Task: estimate the r2SCAN+rVV10 result for Na3CeY2Se6 (sodium cerium yttrium selenide) (C2/m, #12).
Answer: ΔEf -1.98 eV/atom

Q: What does r²SCAN give for NaBaTa2O6 (sodium barium tantalum oxide) (P4/mmm, #123)?
A: The ΔEf is -3.02 eV/atom.

Q: What does SevenNet-l3i5 (machine-learned potential) give for BaSrZr2O6 (barium strontium zirconium oxide) (I-42m, #121)?
A: The ΔEf is -3.23 eV/atom.

Q: What does r2SCAN+D3(BJ) give for MgCdSn4O6 (magnesium cadmium tin oxide) (Pm, #6)?
A: The ΔEf is -1.53 eV/atom.

Q: What does GGA-PBEsol give for KAuS (Pnma)?
A: The ΔEf is -0.74 eV/atom.

Q: What does r²SCAN give for CaZnIrO5 (calcium zinc iridium oxide) (C2/c, #15)?
A: The ΔEf is -1.60 eV/atom.

Q: What does LAK give for BeBr2 (Ibam)?
A: The ΔEf is -1.09 eV/atom.
Measurements on it find a formation enthalpy of -355.7 kJ/mol (powder, 298.15 K, evaluated thermochemical table).

Task: estimate the r²SCAN result for the Ta-Ru-Rh-Ga compound TaRuRhGa (F-43m, #216).
Answer: ΔEf -0.58 eV/atom

Q: What does BLYP give for calcite calcium carbonate (R-3c, #167)?
A: The ΔEf is -2.38 eV/atom.
In the lab, it shows a formation enthalpy of -1207 kJ/mol (marble (calcite), 298 K).

Task: estimate the r²SCAN result for SrCu2Si (R-3m).
Answer: ΔEf -0.32 eV/atom

Q: What does r²SCAN give for Li4AlRuO6 (C2)?
A: The ΔEf is -2.20 eV/atom.

Task: estimate the r²SCAN result for Sc2FeB6 (scandium iron boride) (Pbam, #55).
Answer: ΔEf -0.76 eV/atom

Q: What does r2SCAN+rVV10 give for C10H12ClF6N4OPPtS (P-1, #2)?
A: The ΔEf is -0.67 eV/atom.

Task: estimate the MACE-MPA-0 (machine-learned potential) result for As2O2Se (I4/mmm, #139).
Answer: ΔEf -0.55 eV/atom

Q: What does r²SCAN give for the Mg-Pd-Ag compound Mg5PdAg4 (P4/mmm, #123)?
A: The ΔEf is -0.31 eV/atom.

Q: What does r²SCAN give for TbYV2O8 (terbium yttrium vanadium oxide) (I-4m2, #119)?
A: The ΔEf is -3.30 eV/atom.

Q: What does r2SCAN+rVV10 give for In4Te2Se3 (C2/m, #12)?
A: The ΔEf is -0.53 eV/atom.

Task: estimate the r2SCAN+rVV10 result for Cs2NaAsCl6 (Fm-3m).
Answer: ΔEf -1.78 eV/atom

Q: What does rev-vdW-DF2 give for Cs2AcLaS4 (P2/m)?
A: The ΔEf is -2.04 eV/atom.

Task: estimate the r2SCAN+rVV10 result for NbSe2 (P63mc).
Answer: ΔEf -1.01 eV/atom

Q: What does r2SCAN+rVV10 give for the Ca-Mg-Sn compound Ca3Mg4Sn4 (Immm, #71)?
A: The ΔEf is -0.57 eV/atom.

Task: estimate the HSE result for PbCd2SnSe4 (lead cadmium tin selenide) (Pmmm, #47) (remark: doubtful: it includes the strain energy of another functional's geometry).
Answer: ΔEf -0.51 eV/atom

Q: What does GGA-PBEsol give for KCuC2 (P4/mmm)?
A: The ΔEf is 0.37 eV/atom.

Task: estimate the WC result for K2NiF4-type calcium orthosilicate.
Answer: ΔEf -3.00 eV/atom
Experiment gives Ca2SiO4 (β (larnite), P21/c) a formation enthalpy of -3.416 eV/atom (298 K).

Q: What does r2SCAN+U+rVV10 give for KCrBrCl2 (P4/mmm, #123)?
A: The ΔEf is -1.59 eV/atom.

Task: estimate the r2SCAN+SOC result for Sn3Si4 (tin silicide) (R-3m, #166) (remark: doubtful: it includes the strain energy of another functional's geometry).
Answer: ΔEf 0.15 eV/atom

Q: What does r²SCAN give for In4S4TeSe (Imm2, #44)?
A: The ΔEf is -0.69 eV/atom.

Q: What does HSE give for MgCuAgI4 (magnesium copper silver iodide) (Aem2, #39)?
A: The ΔEf is -0.79 eV/atom.

Q: What does r²SCAN give for Cd4BeS5 (cadmium beryllium sulfide) (I-4, #82)?
A: The ΔEf is -0.87 eV/atom.

Q: What does r2SCAN+rVV10 give for the Ba-Pd-Bi compound Ba4Pd2Bi5 (P2/m, #10)?
A: The ΔEf is -0.84 eV/atom.

Task: estimate the r²SCAN result for the Hf-Mn-Co compound HfMn3Co4 (Im-3m, #229).
Answer: ΔEf -0.22 eV/atom

Task: estimate the optB86b-vdW result for NiCO3 (R-3c).
Answer: ΔEf -1.22 eV/atom
Measurements on NiCO3 (R-3c) find a formation enthalpy of -664 kJ/mol (298 K).